DFT results

At the HSEsol level, PbCdUO6 (space group No. 65) shows a volume of 13.8 Å³/atom.

According to DFT (r2SCAN), V2Pd3 (space group No. 139) has a volume of 14.1 Å³/atom.

At the r²SCAN-L level, BaRuRhP2 (space group No. 119) shows a volume of 20.0 Å³/atom.

At the DFT (PBEsol) level, Sc2Se3 (space group R-3) shows a volume of 23.8 Å³/atom.

At the DFT (PBEsol) level, VMnFeMg (space group No. 216) (remark: doubtful) shows a volume of 12.5 Å³/atom.

In the lab, BaCoP2O7 (P-1) shows a volume of 12.73 Å³/atom (diffraction). At the r²SCAN+U level, BaCoP2O7 (space group No. 2) shows a volume of 13.1 Å³/atom.

According to r²SCAN+SOC, NbGa (space group Cmcm) has a volume of 16.5 Å³/atom.

At the DFT (r2SCAN) level, CuAu8In2 (space group Immm) shows a volume of 18.5 Å³/atom.

According to r²SCAN+rVV10, Rb3Dy3PaS8 (space group No. 166) has a volume of 28.8 Å³/atom.

At the hybrid DFT (HSE06) level, HfFeNiSi2 (space group No. 119) (under uniaxial strain of -0.8% in the [001] direction) shows a volume of 13.2 Å³/atom.

According to HSE12+SOC, Cu2MgSiSe2Te2 (space group No. 42) has a volume of 25.0 Å³/atom.

According to DFT (r2SCAN), Hf2OsZn (space group No. 123) has a volume of 17.4 Å³/atom.

At the DFT (PBEsol) level, Ag3Al5 (space group No. 8) (+2% isotropic strain within the (001) plane) shows a volume of 16.5 Å³/atom.

According to DFT (r2SCAN), RhCo3Al4 (space group No. 123) (under uniaxial strain of +1.5% in the [001] direction) has a volume of 11.8 Å³/atom.

At the DFT (PBEsol) level, Ni3PdSi8 (space group Pm-3m) shows a volume of 13.8 Å³/atom.

At the DFT (r2SCAN) level, Cu3Ga4Al7O18 (space group C2/m) shows a volume of 10.0 Å³/atom.

According to r²SCAN+rVV10, C16H30Cl4N4O2U (space group P-1) has a volume of 10.1 Å³/atom.

Experiment gives unstrained TiC (Fm-3m) a volume of 10.13 Å³/atom (diffraction). According to DFT (PBEsol), cubic titanium carbide (under uniaxial strain of +1.5% in the [110] direction) has a volume of 10.0 Å³/atom.

At the DFT (LDA) level, Y3Zr (space group No. 221) shows a volume of 26.8 Å³/atom.

At the DFT (PBEsol) level, Ga4TiO8 (space group No. 12) shows a volume of 11.2 Å³/atom.

At the r²SCAN+U level, Tl2CrF6 (space group P-3m1) shows a volume of 15.7 Å³/atom.

According to DFT (r2SCAN), TiRuCoGa (space group F-43m) (at 4 GPa) has a volume of 12.7 Å³/atom.

According to DFT (PBEsol), Sc3Ir2Cd3 (space group P-62m) has a volume of 18.9 Å³/atom.

According to WC, chalcopyrite CuBS2 has a volume of 13.9 Å³/atom.

According to r²SCAN+D3(BJ), Zr2TiPtS8 (space group No. 10) has a volume of 20.8 Å³/atom.

At the DFT (PBEsol) level, CaV2O6 (calcium metavanadate) (space group No. 12) (-1.5% isotropic strain within the (001) plane) (remark: doubtful: two programs disagree under PBEsol) shows a volume of 14.6 Å³/atom.

Experiment gives In2O3 (R-3c) at ambient pressure a volume of 12.61 Å³/atom (diffraction). At the SevenNet-l3i5 (machine-learned potential) level, In2O3 (indium oxide) (space group No. 194) (at 4 GPa) shows a volume of 13.6 Å³/atom.

At the DFT (r2SCAN) level, Ag5ZnAl2 (space group No. 55) shows a volume of 16.2 Å³/atom.

At the HSE06+D3(BJ) level, NbMoS3Se (space group No. 156) shows a volume of 17.9 Å³/atom.

At the DFT (r2SCAN) level, Al3Se2S2 (space group No. 12) shows a volume of 19.0 Å³/atom.

According to DFT (r2SCAN), AgZn5 (space group P-62m) has a volume of 14.5 Å³/atom.

At the SCAN+rVV10 level, Al2SSe2 (space group No. 44) shows a volume of 23.8 Å³/atom.